{"compound": "cubic cesium chloride (110)/orthorhombic Sr2PdO3(001) stack", "method": "r²SCAN+rVV10", "work of separation per unit area [J m-2]": 0.531, "minimum distance across the interface d_min [angstrom]": 2.87, "dipole-induced potential shift at the interface [eV]": 0.0250}
{"compound": "In2Ti5N3", "space_group": "R-3m", "method": "r²SCAN", "compression modulus [GPa]": 166}
{"compound": "orthorhombic AlTaPt2", "space_group": "#25", "method": "HISS+SOC", "electronic DOS in a window of about ±0.2 eV centered on the Fermi energy [states/eV per atom]": 0.264, "Fermi-surface average of v_F [10⁵ m/s]": 7.302}
{"compound": "hexagonal LuPdAl", "space_group": "#189", "method": "r²SCAN", "ħω_p (intraband, unscreened) [eV]": 4.75, "lowest unscreened intraband plasma energy over electric-field directions [eV]": 3.99, "lowest-energy plasmon [eV]": 15.15, "plasmonic quality factor −ε_1/ε_2 at 633 nm": 0.18, "solar absorptivity of the opaque material [%]": 38, "visible light transmittance of a 10 nm film [%]": 34}
{"compound": "tetragonal HfZr2CrN4", "space_group": "#119", "system": "neutral Zr antisite on the Hf site (Zr_Hf), 32-atom cell", "method": "PBEsol+DMFT", "maximum long-time d-shell magnetic moment in the paramagnetic phase [μ_B]": 3.067, "largest instantaneous d-shell magnetic moment [μ_B]": 3.316}
{"compound": "Cs3TlF6", "space_group": "I4/mmm", "method": "LDA", "E_form [eV/atom]": -2.6}
{"compound": "orthorhombic CaPdP2O7", "space_group": "#74", "method": "r²SCAN", "Fröhlich α (electrons)": 8.11, "Frohlich coupling strength for holes": 4.72, "mean polar LO phonon energy [meV]": 44}
{"compound": "K2TeAt4", "space_group": "I4/mmm", "method": "r²SCAN+rVV10", "E above hull [meV/atom]": 44, "mass density [g/cm3]": 5.43, "SOC-corrected formation energy [eV/atom]": -0.748}
{"compound": "triclinic Tl2Ni(H2P2O7)2·2H2O", "space_group": "#2", "method": "r²SCAN+U+rVV10", "Curie–Weiss temperature [K]": -0.30}
{"compound": "tetragonal BaCu2V2O8", "space_group": "#122", "method": "r²SCAN+U", "T_MF [K]": 64, "Curie–Weiss temperature [K]": -36, "energy width of the spin-wave spectrum [meV]": 31}
{"compound": "orthorhombic RbGaCl4", "space_group": "#62", "method": "r²SCAN+rVV10", "n(Rb 4p) per atom summed over filled states": 6.0, "normalized first moment of the occupied Rb 4p projected density of states about the VBM [eV]": -8.27, "n(Ga 4s) per atom summed over filled states": 0.8, "normalized first moment of the occupied Ga 4s projected density of states about the VBM [eV]": -7.44, "n(Ga 4p) per atom summed over filled states": 1.5, "n(Cl 3p) per atom summed over filled states": 5.5}
{"compound": "rhombohedral SrB2S4", "space_group": "#148", "system": "n-type conduction", "method": "r²SCAN + spin-orbit coupling", "absolute Seebeck coefficient S(T = 900 K) at doping level N = 1e+18 cm⁻³ [μV/K]": -774, "absolute Seebeck coefficient S(T = 900 K) at doping level N = 1e+19 cm⁻³ [μV/K]": -575, "absolute Seebeck coefficient S(T = 900 K) at doping level N = 1e+20 cm⁻³ [μV/K]": -377, "absolute Seebeck coefficient S(T = 900 K) at doping level N = 1e+21 cm⁻³ [μV/K]": -177}
{"compound": "Sb2TeSe2", "space_group": "R3m", "system": "electrons", "method": "HSE06 + spin-orbit coupling", "absolute Seebeck coefficient S(T = 300 K) at doping level N = 1e+18 cm⁻³ [μV/K]": -292, "absolute Seebeck coefficient S(T = 300 K) at doping level N = 1e+19 cm⁻³ [μV/K]": -116, "absolute Seebeck coefficient S(T = 300 K) at doping level N = 1e+20 cm⁻³ [μV/K]": -48}
{"compound": "tetragonal AcCuGa6", "space_group": "#123", "method": "r²SCAN", "ω_p [eV]": 4.61, "√⟨v_F²⟩ [×10⁵ m/s]": 8.53, "resistivity–mean free path product (ρλ) [×10⁻¹⁶ Ω m²]": 21.2, "lowest free-carrier plasma energy [eV]": 3.61, "maximum Drude plasma frequency [eV]": 5.04, "ρ × λ (best axis) [×10⁻¹⁶ Ω m²]": 18.3}
{"compound": "orthorhombic Ag2CuF4", "space_group": "#64", "method": "PBEsol+U+D3(BJ)", "largest local magnetic moment (spin contribution) [μ_B]": 0.724}
{"compound": "orthorhombic CaTi2O4", "space_group": "#63", "system": "+3% shear strain between [100] and [001]", "method": "PET-OMat-S (machine-learned potential)", "strain energy per atom [meV/atom]": 2.823, "σ_shear [GPa]": 2.675}
{"compound": "tetragonal Ba4SbPO", "space_group": "#107", "system": "holes in the valence band", "method": "r²SCAN + spin-orbit coupling", "remark": "The undoped crystal's own electrons and holes change the coefficient by 10 μV/K or more up to 10¹⁸ per cm³ at 900 K, and the second set's often at heavier doping and lower temperature too. Those values hang on the gap, and on giving electrons and holes the same relaxation time. r2SCAN usually makes a gap too narrow. HSE06 gives these bands a gap of 1.07 eV", "absolute Seebeck coefficient S(T = 600 K) at doping level N = 1e+18 cm⁻³ [μV/K]": 498, "absolute Seebeck coefficient S(T = 600 K) at doping level N = 1e+19 cm⁻³ [μV/K]": 304, "absolute Seebeck coefficient S(T = 600 K) at doping level N = 1e+20 cm⁻³ [μV/K]": 144, "absolute Seebeck coefficient S(T = 600 K) at doping level N = 1e+21 cm⁻³ [μV/K]": 76}
{"compound": "orthorhombic ZrCo", "space_group": "#62", "method": "r²SCAN", "compression modulus [GPa]": 122, "experimental value": "ZrCo (Pm-3m): bulk modulus = 140 GPa (polycrystal, 296 K, ultrasonic)"}
{"compound": "RuGe", "space_group": "Pm-3m", "method": "HSE", "electronic DOS in a window of about ±0.4 eV centered on the Fermi energy [states/eV per atom]": 0.162}
{"compound": "rhombohedral Zr2Cu2Zn15", "space_group": "#166", "method": "r²SCAN", "elastic modulus c11 [GPa]": 210, "elastic modulus c12 [GPa]": 79.5, "elastic modulus c13 [GPa]": 63.2, "elastic modulus c33 [GPa]": 213, "elastic modulus c44 [GPa]": 63.7, "elastic modulus c14 [GPa]": -2.6}
{"compound": "monoclinic LiPuCl5", "space_group": "#15", "method": "HSE", "calculated lowest direct bandgap [eV]": 2.63}
{"compound": "La6Ir2TeSe3", "space_group": "C2/m", "method": "r²SCAN+rVV10", "volume-normalised absorption cross-section of a small spherical particle in water over 400–700 nm [μm²/μm³]": 7.6, "volume-normalised absorption cross-section of a small spherical particle in water over 700–1350 nm [μm²/μm³]": 11}
{"compound": "Ti4CrGa3", "space_group": "I4/mmm", "method": "r²SCAN", "shear modulus G [GPa]": 43.3, "modulus of elasticity in tension [GPa]": 118, "transverse contraction ratio": 0.36, "mass density [g/cm3]": 6.26, "inverse volume compressibility [GPa]": 142, "universal elastic anisotropy (A_U)": 6.4}
{"compound": "SrAgCrSe3", "space_group": "P21/m", "method": "r²SCAN", "elastic modulus c11 [GPa]": 69.0, "elastic modulus c12 [GPa]": 30.7, "elastic modulus c13 [GPa]": 45.1, "elastic modulus c22 [GPa]": 110, "elastic modulus c23 [GPa]": 40.0, "elastic modulus c33 [GPa]": 81.1}